First-principles data

r²SCAN predicts that ZrCuSi [Pnma] has a width of the hyperbolic range of photon energy of 0.00 eV, a chroma C* of 3, a lightness L* of 75, a redness a* of 0.00, a yellowness b* of 3 and a least plasma energy over polarisations of 2.72 eV.

optB88-vdW predicts that a sheet of HfSnTe4 has a density of states within about 0.2 eV of the Fermi level of 0.385 states/eV per atom.

r²SCAN gives InBr [Cmcm] a density of 4.97 g/cm³, an energy above competing phases of -25 meV/atom and a cohesive energy of 2.63 eV/atom. When it is measured, the density is 4.96 g/cm³ (orthorhombic, 298 K).

r2SCAN+rVV10 gives Pb₂SeBr₂ [Pnma] a lowest optical vibration at Γ of 24 cm⁻¹, a highest vibration at Γ, with the longitudinal shift of 163 cm⁻¹ and a mean frequency of the polar vibrations of 55 cm⁻¹.

diffusion Monte Carlo on cohesion (with LDA's fixed nodes, against r2SCAN) gives Cs₂ZrF₆ [P3̄m1] a correction by diffusion Monte Carlo to the cohesive energy of 0.12 eV per atom.

a learned potential, on a structure that the potential relaxed and DFT didn't gives BaAu₂H₂ [R3m] a volume by a learned potential, on a structure that it relaxed and DFT didn't of 19.68 Å³ per atom, a formation energy by a learned potential, on a structure that it relaxed and DFT didn't of -0.331 eV per atom and an energy above rivals by a learned potential, on a structure that it relaxed and DFT didn't of 85 meV per atom.

r2SCAN+DMFT on the frontier bands at 600 K with U = 3.9 eV and J = 0.35 eV, paramagnetic gives Ba₂HfNbO₆ [Fm3̄m] (u: 3.9, j: 0.35, bands: r2scan, kelvin: 600) a paramagnet's lasting local moment along one axis by DMFT on the frontier bands of 1 μB.

r²SCAN gives LiMnF₄ [C2/m] a magnetic moment of 0.67 μB/atom.

r2SCAN+rVV10 gives LuInO₂ [R3m] a density of 8.16 g/cm³, an energy above competing phases of 288 meV/atom and a cohesive energy of 5.79 eV/atom.

PBEsol+DMFT at 600 K, paramagnetic gives NaPdO₂ [C2/m] (double counting: following, kelvin: 600) a paramagnet's gap by DMFT of 0.9 eV, a paramagnet's largest lasting local moment along one axis by DMFT of 0.8 μB and a largest instantaneous local moment along one axis by DMFT of 1.20 μB.

GGA-PBEsol predicts that Au₄InBi [R3] has a volume of 20.1 Å³/atom.

GGA-PBE gives RhPd₆Ni₂Cu₁₉ [P4mm] a volume of 12.8 Å³/atom.

HSE06 gives K2SnO3 [Cmc21] a computed band gap of 3.93 eV.

GGA-PBE gives a sheet of MoW2S3Te3 a mean in-plane Young's modulus of the sheet of 106.9 N/m.

LDA gives CdI2-type TiTe₂ a density of states within about 0.2 eV of the Fermi level of 0.481 states/eV per atom and a mean Fermi velocity of 4.612 10⁵ m/s.

r²SCAN predicts that Na₅Ge(PO₄)₃ [R32] has a computed band gap of 5.13 eV.

r2SCAN+rVV10, from the optical spectrum gives AcSbTe [P4/nmm] (wavelength: 633, thickness: 10) a plasma energy of the free electrons of 4.23 eV.

HSE06 gives SnPtS₃Se [P3m1] (-1.6% equibiaxial strain in (0001)) a computed smallest direct gap of 2.112 eV.

r2SCAN with independent particles and G0W0's gap, where absorption reaches 1 per μm gives Be(OH)F [Pmn2₁] (gap: G0W0, wavelength: 157, thickness: 500) (remark: by direct transitions alone, 0.20 eV above the indirect gap) a photon energy at which absorption reaches 1 per μm of 10.79 eV.

r2SCAN+rVV10 predicts that PdPtTe₄ [P2/m] has a formation energy of -0.39 eV/atom.

GGA-PBEsol gives antiperovskite Sc3AlC [Pm-3m] a density of 3.230 g/cm³, a mean distance to the nearest neighbour of 2.421 Å, a lattice constant a of 4.471 Å and a mean distance from the Sc site to its 2 nearest neighbours of 2.236 Å. Experiment gives it a = 4.48 Å (perovskite).

r²SCAN gives Ti2MoGe [Fm-3m] a density of 7.15 g/cm³, an energy above competing phases of 152 meV/atom, a cohesive energy of 5.11 eV/atom and a states at Fermi level of 0.32 per eV per atom.

r2SCAN+D4 gives SOCl₂ [P2₁/c] a density of 1.96 g/cm³ and an energy above competing phases of 17 meV/atom.

r²SCAN predicts that K₂LiBF₆ [Fm3̄m] (remark: without LO-TO splitting) has a highest zone-center phonon of 594 cm-1.

PET-OMat-S+D3(BJ) (machine-learned potential) predicts that a 2D slab of PbCdTe₂ [R3m] (layer count 3) has a cleavage energy of 0.32 J/m2.

r2SCAN+rVV10 predicts that InGa₂Se₃ [P1] has an electron effective mass of 0.14 m_e.

r²SCAN predicts that CsHgAlF₆ [Imma] has a formation energy of -2.99 eV/atom.

the RPA on the volume (on PBEsol's orbitals) gives Li₂SiO₃ [Cmc2₁] a volume by the RPA of 9.86 Å³ per atom. When it is measured, the volume is 9.84 Å³/atom (diffraction).

r²SCAN gives Na₂HgF₄ [Cmmm] a formation energy of -2.31 eV/atom.

r²SCAN predicts that ThFe₂Si₂ [I4/mmm] has a density of 8.08 g/cm³, a cohesive energy of 5.46 eV/atom and a states at Fermi level of 0.482 per eV per atom.

GW (G0W0@PBE) predicts that rock-salt BaS [Fm-3m] has a computed smallest direct gap of 3.637 eV. Experimentally, it has a smallest direct gap of 3.94 eV (NaCl structure, 2 K, at X).

HSE06 defect energies in mass action gives 4H-SiC with aluminum doping of 10^20.15 cm⁻³ for a growth temperature of 2175 °C and an anion share of 1 a log10 of the holes per cm³ of 19.14, a log10 of the solubility per cm³ of 20.28 and a supersaturation of -0.117 eV.